crystal; space group; system; theory; remark; result; experiment
AsSeI; P21/c; -; r2SCAN+rVV10; -; "vibrational entropy (50 K) 26.4 J/(mol K); vibrational entropy (100 K) 59.1 J/(mol K); vibrational entropy (200 K) 103.5 J/(mol K); vibrational entropy (298 K) 131.7 J/(mol K); vibrational entropy (600 K) 183.0 J/(mol K); vibrational entropy (1000 K) 221.1 J/(mol K)"; -
EuMgPb; Pnma; -; r2SCAN; -; "energy above hull 0.0 meV/atom; cohesive energy 2.83 eV/atom; states at Fermi level 0.28 per eV per atom; unenhanced Sommerfeld coefficient 1.98 mJ/(mol K²); density 7.29 g/cm³; formation energy with spin-orbit coupling -0.610 eV/atom"; -
SrZnGa; P-6m2; -; r2SCAN; -; "energy above hull 14 meV/atom; cohesive energy 2.45 eV/atom; states at Fermi level 0.60 per eV per atom; unenhanced Sommerfeld coefficient 4.20 mJ/(mol K²); density 4.95 g/cm³"; -
ZrNiSi(001); P4/nmm; 6.3 Å thick film; PBEsol+DMFT; -; electronic heat capacity coefficient γ 2.781 mJ/(mol K²); -
TiSi2O6; C2/c; -; r2SCAN; -; "isochoric heat capacity (50 K) 12.6 J/(mol K); isochoric heat capacity (100 K) 45.0 J/(mol K); isochoric heat capacity (200 K) 103.5 J/(mol K); isochoric heat capacity (298 K) 140.4 J/(mol K); isochoric heat capacity (600 K) 192.6 J/(mol K); isochoric heat capacity (1000 K) 211.5 J/(mol K)"; -
FePd3; I4/mmm; -; r2SCAN; -; "energy above hull 6 meV/atom; cohesive energy 4.39 eV/atom; states at Fermi level 0.46 per eV per atom; unenhanced Sommerfeld coefficient 4.36 mJ/(mol K²); density 10.82 g/cm³"; FePd3 (Pm-3m): Sommerfeld coefficient = 32.68 mJ/(mol K²) (atomically ordered alloy)
Y3Rh2Si4; C2/m; -; r2SCAN; -; "energy above hull 57 meV/atom; cohesive energy 5.66 eV/atom; states at Fermi level 0.46 per eV per atom; unenhanced Sommerfeld coefficient 9.90 mJ/(mol K²); density 5.77 g/cm³"; -
Cu2ZnO4; Fd-3m; -; r2SCAN; -; "isochoric heat capacity (50 K) 12.6 J/(mol K); isochoric heat capacity (100 K) 45.5 J/(mol K); isochoric heat capacity (200 K) 102.2 J/(mol K); isochoric heat capacity (298 K) 133.0 J/(mol K); isochoric heat capacity (600 K) 162.4 J/(mol K); isochoric heat capacity (1000 K) 170.1 J/(mol K)"; -
Cs3BaTc2O8; P-3m1; -; r2SCAN; -; "energy above hull 51 meV/atom; cohesive energy 4.80 eV/atom; states at Fermi level 0.56 per eV per atom; unenhanced Sommerfeld coefficient 18.6 mJ/(mol K²); density 4.63 g/cm³"; -
TiNbSi; Pnma; -; r2SCAN; -; "energy above hull 78 meV/atom; cohesive energy 5.90 eV/atom; states at Fermi level 0.63 per eV per atom; unenhanced Sommerfeld coefficient 4.47 mJ/(mol K²); density 5.74 g/cm³"; -
Zr6In2C; P4/mmm; -; r2SCAN; -; "energy above hull 39 meV/atom; cohesive energy 5.65 eV/atom; states at Fermi level 0.75 per eV per atom; unenhanced Sommerfeld coefficient 15.93 mJ/(mol K²); density 7.07 g/cm³"; -
CaAs2O6; P63/mcm; -; r2SCAN; -; "vibrational entropy (50 K) 5.4 J/(mol K); vibrational entropy (100 K) 26.1 J/(mol K); vibrational entropy (200 K) 80.1 J/(mol K); vibrational entropy (298 K) 134.1 J/(mol K); vibrational entropy (600 K) 261.0 J/(mol K); vibrational entropy (1000 K) 368.1 J/(mol K)"; -
corundum V2O3; R-3c; -2% isotropic strain within the (11-20) plane; PBEsol+DMFT; -; electronic heat capacity coefficient γ 32.305 mJ/(mol K²); -
CaC6; P6/mmm; -; r2SCAN, harmonic; -; "ratio of the lowest phonon gap's upper edge to its lower (1 if there is no gap) by r2SCAN 1; zero-point energy by r2SCAN 138.1 meV per atom; vibrational entropy at 298 K by r2SCAN 74.9 J/(mol K)"; -
Zr3PdAu2Al3; P-62m; -; r2SCAN; -; "energy above hull 0.0 meV/atom; cohesive energy 5.09 eV/atom; states at Fermi level 0.31 per eV per atom; unenhanced Sommerfeld coefficient 6.66 mJ/(mol K²); density 8.66 g/cm³; formation energy with spin-orbit coupling -0.811 eV/atom"; -
HfNiSi; P4/nmm; -; PBEsol+DMFT; -; electronic heat capacity coefficient γ 4.002 mJ/(mol K²); -
LaFe2Ga2B; P4/mmm; -; r2SCAN; -; "energy above hull 191 meV/atom; cohesive energy 4.53 eV/atom; states at Fermi level 0.34 per eV per atom; unenhanced Sommerfeld coefficient 4.86 mJ/(mol K²); density 7.03 g/cm³"; -
SrSn2As2; R-3m; -; r2SCAN+rVV10; -; "energy above hull 0.0 meV/atom; cohesive energy 3.65 eV/atom; states at Fermi level 0.017 per eV per atom; unenhanced Sommerfeld coefficient 0.20 mJ/(mol K²); density 5.73 g/cm³; formation energy with spin-orbit coupling -0.651 eV/atom"; -
NbNi5Pt2; Pbam; -; r2SCAN; -; "energy above hull 71 meV/atom; cohesive energy 5.39 eV/atom; states at Fermi level 0.92 per eV per atom; unenhanced Sommerfeld coefficient 17.36 mJ/(mol K²); density 12.79 g/cm³; formation energy with spin-orbit coupling -0.252 eV/atom"; -
PtAg3; Pm-3m; -; r2SCAN; -; "energy above hull 27 meV/atom; cohesive energy 3.59 eV/atom; states at Fermi level 0.30 per eV per atom; unenhanced Sommerfeld coefficient 2.80 mJ/(mol K²); density 12.95 g/cm³; formation energy with spin-orbit coupling 0.002 eV/atom"; -
Ba6MgSi2; Immm; -; r2SCAN; -; "energy above hull 52 meV/atom; cohesive energy 2.85 eV/atom; states at Fermi level 0.34 per eV per atom; unenhanced Sommerfeld coefficient 7.29 mJ/(mol K²); density 3.73 g/cm³"; -
FeCo2; C2/m; -; r2SCAN; -; "energy above hull 38 meV/atom; cohesive energy 4.81 eV/atom; states at Fermi level 0.67 per eV per atom; unenhanced Sommerfeld coefficient 4.77 mJ/(mol K²); density 8.55 g/cm³"; -
Ti4Cr2Ga3C3; C2/c; -; r2SCAN; -; "energy above hull 56 meV/atom; cohesive energy 5.37 eV/atom; states at Fermi level 0.36 per eV per atom; unenhanced Sommerfeld coefficient 10.2 mJ/(mol K²); density 5.89 g/cm³"; -
PdAuV2S4; P-3m1; -; r2SCAN; -; "energy above hull 70 meV/atom; cohesive energy 4.41 eV/atom; states at Fermi level 0.45 per eV per atom; unenhanced Sommerfeld coefficient 8.40 mJ/(mol K²); density 6.71 g/cm³; formation energy with spin-orbit coupling -0.822 eV/atom"; -
V2FePt; P4/mmm; -; r2SCAN; -; "energy above hull 141 meV/atom; cohesive energy 5.21 eV/atom; states at Fermi level 0.80 per eV per atom; unenhanced Sommerfeld coefficient 7.56 mJ/(mol K²); density 10.7 g/cm³; formation energy with spin-orbit coupling -0.289 eV/atom"; -
La2TiPd3Sb4; P-4m2; -; r2SCAN; -; "energy above hull 99 meV/atom; cohesive energy 4.40 eV/atom; states at Fermi level 0.38 per eV per atom; unenhanced Sommerfeld coefficient 8.9 mJ/(mol K²); density 8.03 g/cm³; formation energy with spin-orbit coupling -0.889 eV/atom"; -
Ba3In3Al2; Cmcm; -; r2SCAN; -; "energy above hull 18 meV/atom; cohesive energy 3.05 eV/atom; states at Fermi level 0.41 per eV per atom; unenhanced Sommerfeld coefficient 7.76 mJ/(mol K²); density 5.11 g/cm³"; -
Ti4BTe2; I4/m; -; r2SCAN; -; "energy above hull 51 meV/atom; cohesive energy 4.92 eV/atom; states at Fermi level 0.31 per eV per atom; unenhanced Sommerfeld coefficient 5.04 mJ/(mol K²); density 6.10 g/cm³; formation energy with spin-orbit coupling -0.704 eV/atom"; -
La4CoSb; P21/m; -; r2SCAN; -; "energy above hull 79 meV/atom; cohesive energy 4.33 eV/atom; states at Fermi level 0.66 per eV per atom; unenhanced Sommerfeld coefficient 9.42 mJ/(mol K²); density 6.52 g/cm³; formation energy with spin-orbit coupling -0.500 eV/atom"; -
Cu6AuAl; P-6m2; -; r2SCAN; -; "energy above hull 25 meV/atom; cohesive energy 3.90 eV/atom; states at Fermi level 0.26 per eV per atom; unenhanced Sommerfeld coefficient 4.88 mJ/(mol K²); density 9.96 g/cm³; formation energy with spin-orbit coupling -0.105 eV/atom"; -
CsCl-type NiAl; -; -; r2SCAN; -; "mean linear thermal expansion coefficient at 300 K 10.58 10⁻⁶/K; mean Grüneisen parameter at 300 K 1.853; heat capacity at constant pressure at 300 K 45.52 J/(mol K); entropy at 298.15 K 49.96 J/(mol K)"; linear thermal expansion coefficient = 14.8 10⁻⁶/K (mean up to 800 C), heat capacity = 45.9 J/(mol K) (300 K), standard entropy = 54.1 J/(mol K) (cubic, 298 K)
Ni-Ta glass (50 at.% Ta, balance Ni); -; -; r2SCAN; "a learned potential made the glass; some cells are partly ordered"; "vibrational entropy at 300 K 4.31 k_B per atom; zero-point energy 29.1 meV/atom"; -